DFT results

Task: estimate the r2SCAN meta-GGA result for Ti3Si (space group P4_2/n).
Answer: bulk modulus B_0 132 GPa

Q: What does PBEsol on HSE06 bands with spin–orbit coupling give for zinc blende BP (-1.2% (111) biaxial strain)?
A: The electron mobility averaged over all directions at room temperature is 1241 cm²/Vs, the average electron mobility μ_e parallel to the strain plane at room temperature is 1153 cm²/Vs, the electron mobility μ_e normal to the strain plane at room temperature is 1418 cm²/Vs, the 300 K hole mobility μ_p, avg. over crystal directions is 1633 cm²/Vs, the average hole mobility in the strained plane at room temperature is 2054 cm²/Vs and the mobility of holes along the normal to the strained plane at room temperature is 790.3 cm²/Vs.
In the lab, unstrained BP (F-43m) shows a hole mobility of 70 cm²/(V s) (300 K). In the lab, unstrained BP (zincblende, F-43m) shows an electron mobility of 40 cm²/(V s) (300 K, approximate).

Task: estimate the r2SCAN meta-GGA result for Ni2YP2 (space group P-3m1) (cell parameters taken from ScNi2P2).
Answer: c-axis resistivity–mean free path product 11.69 10⁻¹⁶ Ω m²

Task: estimate the r2SCAN meta-GGA result for Zn2AgCu2 (space group C2/m).
Answer: λ_dip (reflectance) 480 nm and reflectance at the dip 48 %

Q: What does r2SCAN meta-GGA give for MgCa3 (space group Pm-3m)?
A: The N(E_F) is 1.10 per eV per atom.

Q: What does r2SCAN meta-GGA give for Ni2Ti2Mg (space group P4/mbm)?
A: The occupation n_3d per Ti atom is 3.1, the occupied Ti 3d band centre relative to E_F is -1.94 eV, the occupation n_3d per Ni atom is 8.8 and the occupied Ni 3d band centre relative to E_F is -2.46 eV.

Q: What does r2SCAN meta-GGA give for CuNi8 (space group I4/mmm)?
A: The bulk modulus B_0 is 213 GPa.

Task: estimate the r2SCAN meta-GGA result for NiCaAs (space group P-6m2).
Answer: enthalpy of formation -0.91 eV/atom

Q: What does r2SCAN meta-GGA give for BiSc4Sb2Se (space group P2/m)?
A: The elastic constant C46 is 15.8 GPa.

Q: What does r2SCAN meta-GGA give for Sc4SbAsSe2 (space group P2/m)?
A: The partial DOS of Sc 3d states at E_F per eV and Sc atom is 0.80, the partial DOS of Sb 5s states at E_F per eV and Sb atom is 0.003, the partial DOS of Sb 5p states at E_F per eV and Sb atom is 0.10, the partial DOS of As 4s states at E_F per eV and As atom is 0.004, the partial DOS of As 4p states at E_F per eV and As atom is 0.060 and the partial DOS of Se 4p states at E_F per eV and Se atom is 0.065.

Task: estimate the r²SCAN+rVV10 result for Im-3m Na(111) on Cmmm BiTi8O7(010).
Answer: work of interfacial separation 0.806 J/m^2, shortest interatomic distance across the interface 2.29 angstrom and contact potential -1.44 eV

Task: estimate the DD-RSH-CAM result for an interstitial H atom in zircon-type VScO4 (space group I4_1/amd) (remark: further charges may be stable).
Answer: E(+/0) - E_VBM 3.08 eV

Q: What does r2SCAN meta-GGA give for a random alloy of Zr0.875Ce0.125O2 (space group P21/c)?
A: The avg. NN spacing (Zr–O) is 2.17 angstrom and the avg. NN spacing (Ce–O) is 2.28 angstrom.

Task: estimate the DFT (PBEsol) result for a Zr5C2N3(110) slab (space group I4/mmm) (d_slab = 9.2 Å).
Answer: surface energy γ 1.62 J/m^2

Q: What does r2SCAN meta-GGA give for Pd2RhMg3 (space group P4/mmm)?
A: The bare plasma frequency ω_pl is 5.19 eV, the RMS Fermi velocity is 7.72 ×10⁵ m/s, the ρλ is 15.6 ×10⁻¹⁶ Ω m², the minimum plasma frequency is 5.14 eV, the largest principal value of ω_p is 5.29 eV and the resistivity–mean free path product along the best axis is 15.0 ×10⁻¹⁶ Ω m².

Q: What does DFT-LDA give for a Rh3Ir7(010) slab (space group C2/m) (d_slab = 5.7 Å)?
A: The mean density of states in a window of roughly ±0.2 eV centred on E_F is 1.373 states/eV per atom.

Task: estimate the r2SCAN meta-GGA result for T2-MgAl2C2 (space group P-3m1).
Answer: calculated density 2.98 g cm⁻³, signed distance to the hull of all other phases (positive above) -35 meV per atom and cohesive energy 5.01 eV/atom

Q: What does r2SCAN meta-GGA give for Bi2Te4O11 (space group P2_1/c)?
A: The cell volume per atom is 15.6 Å3/atom.
Experiment gives it a volume of 15.40 Å³/atom (diffraction).

Q: What does r²SCAN with spin–orbit coupling give for Tl3OAt (space group P6_3/mmc)?
A: The spin splitting ΔE_VB is 0.00 meV, the valence-band spin-splitting coefficient α is 0.00 eV Å, the conduction-band spin splitting Δ_c is 0.00 meV and the CB spin-splitting coefficient α is 0.00 eV Å.

Q: What does r2SCAN meta-GGA give for Cr2PdSrO8 (space group P-3)?
A: The total magnetic moment per atom is 0.17 μB per atom.

Q: What does PBEsol on HSE06 bands give for CB electrons in zircon-type VYO4?
A: The energy of the highest-frequency phonon mode is 120 meV.

Q: What does r2SCAN meta-GGA give for In3ZnY3 (space group C2/m)?
A: The enthalpy of formation is -0.58 eV/atom.

Task: estimate the r²SCAN+rVV10 result for a Sn atom occupying a Ru lattice site in Ru2Cl5I (space group Amm2) (site fraction 1/8).
Answer: lattice parameter along the a axis 5.812 angstrom, b-axis lattice constant 10.73 angstrom, lattice constant c 6.461 angstrom, mean dopant-site bond length (CN = 8) 2.668 angstrom and relative change in mean atomic volume 4.043 %

Task: estimate the r2SCAN meta-GGA result for Ni16Zr3Pr5As12 (space group P-62m).
Answer: N(E_F) 0.50 per eV per atom

Q: What does r2SCAN meta-GGA give for Al5Ag12La2 (space group R-3m)?
A: The average Bader volume of La is 23.4 Å^3, the average Bader volume of Ag is 20.7 Å^3 and the average Bader volume of Al is 13.3 Å^3.

Task: estimate the r²SCAN+rVV10 result for AlKTe2 (space group I4/mcm) (absolute temperature 600 K).
Answer: 50% thermal conductivity accumulation frequency at 100 nm grain size 52 1/cm and 90% thermal conductivity accumulation frequency at 100 nm grain size 298 1/cm

Q: What does r²SCAN with HSE06 band edges give for a C atom occupying a N lattice site in Sr2NF (space group Fd-3m) (remark: further charges may be stable)?
A: The zero-phonon line (ZPL) for hole capture at q = -1 is 1.99 eV, the Franck–Condon relaxation energy on hole trapping by the -1 charge state is 0.72 eV, the mean energy of the phonons coupled to hole capture by a centre of charge -1 is 34 meV, the lower bound on the Huang–Rhys factor S for hole capture in charge state -1 is 21.3, the classical barrier height E_b for nonradiative h⁺ capture at q = -1 is 0.56 eV and the peak photon energy emitted if hole capture by the -1 charge state is radiative is 1.27 eV.

Task: estimate the r²SCAN+rVV10 result for GeSe (space group R-3m) (absolute temperature 600 K).
Answer: median v_g (heat carriers, highest-κ direction) 1.7 km s⁻¹ and median phonon scattering time for heat-carrying modes in the direction of best heat conduction 6.8 ps

Q: What does r2SCAN meta-GGA give for CaMg3Zn3 (space group P21/m)?
A: The absorptive part of the interband relative permittivity at 0.5 eV is 101, the absorptive part of the interband relative permittivity at 0.75 eV is 78, the absorptive part of the interband relative permittivity at 1 eV is 46, the absorptive part of the interband relative permittivity at 1.25 eV is 32, the absorptive part of the interband relative permittivity at 1.5 eV is 24 and the absorptive part of the interband relative permittivity at 2 eV is 20.

Q: What does r2SCAN meta-GGA give for LaScMg4 (space group F-43m)?
A: The occupation n_5d per La atom is 3.0, the occupied La 5d band centre relative to E_F is -1.38 eV, the occupation n_4f per La atom is 0.1, the occupied La 4f band centre relative to E_F is -0.63 eV, the occupation n_3d per Sc atom is 1.8 and the occupied Sc 3d band centre relative to E_F is -0.82 eV.

Task: estimate the rSCAN result for SnIn4Ni3 (space group P4mm) (remark: doubtful).
Answer: mean density of states in a window of roughly ±0.2 eV centred on E_F 0.418 states/eV per atom

Q: What does r2SCAN meta-GGA give for CrCu3Te2S2 (space group Cmm2)?
A: The calculated energy band gap is 0.00 eV.